Calculated properties

PET-OMat-S+D3(BJ) (machine-learned potential) run on monoclinic ordered BiSbSe0.5Te2.5 [Pm], 2D form, 2-layer slab finished: cleavage energy = 0.40 J/m²
r²SCAN, quasi-harmonic to first order run on cubic KB6 [Pm-3m] finished: mean linear thermal expansion at 300 K by r2SCAN = 4.9 10⁻⁶/K, mean linear thermal expansion from 300 to 1000 K by r2SCAN = 7.2 10⁻⁶/K, mean Grüneisen parameter at 300 K by r2SCAN = 0.86
GGA-PBE run on tetragonal UAg2Ge2 [I4/mmm] finished: density = 9.94 g/cm³, energy above competing phases = 147 meV/atom, cohesive energy = 3.79 eV/atom, states at Fermi level = 0.60 per eV per atom
DFT-LDA run on rock salt ScAs [Fm-3m] finished: density of states within about 0.4 eV of the Fermi level = 0.153 states/eV per atom, shear modulus (Hill average) = 60.59 GPa, Young's modulus (Hill average) = 151.2 GPa, elastic constant C11 = 230.9 GPa, elastic constant C12 = 34.30 GPa, elastic constant C44 = 43.36 GPa
HSE06@PBE run on alpha-LiGaO2, lattice parameters set to LiRhO2 values finished: calculated smallest direct gap = 4.696 eV [measured: unstrained LiGaO2 (Pna21): band gap 5.2 eV]
PBE+D3 run on rhombohedral CaCdC2O6 [R-3] finished: mean electron effective mass = 0.84 electron masses
r²SCAN+U run on triclinic Ba8Mn13Ge3O40 [P-1] finished: density = 5.42 g/cm³
GGA-PBEsol run on zinc blende AlAs, ε_biax = -2% in the (111) plane (remark: without LO-TO splitting) finished: highest zone-center phonon frequency = 367 cm⁻¹ [measured: unstrained AlAs (zinc blende, F-43m): highest zone-centre phonon 363 cm⁻¹ (Raman)]
r²SCAN run on tetragonal NiCu2Au [P4/mmm] (remark: the magnetic order is undecided) finished: largest atomic moment = 0.10 μB, magnetisation = 0.02 T, size of the spin polarisation at Fermi level = 12 %, lead of parallel spins over the best other order = 0.0 meV per magnetic atom
r²SCAN run on Cs2Fe2O3F2 [R-3c] finished: density = 3.66 g/cm³, cohesive energy = 4.50 eV/atom
r²SCAN run on orthorhombic GaO(OH) [Pca21] finished: density = 5.42 g/cm³, energy above competing phases = 19 meV/atom, cohesive energy = 4.42 eV/atom [measured: GaO(OH) (orthorhombic, Pnma): density 5.2 g/cm³]
r²SCAN run on tetragonal MgGaGe [P4/nmm] finished: width of the hyperbolic range of photon energy = 0.00 eV, chroma C* = 2, lightness L* = 85, redness a* = 1, yellowness b* = -2, least plasma energy over polarisations = 5.56 eV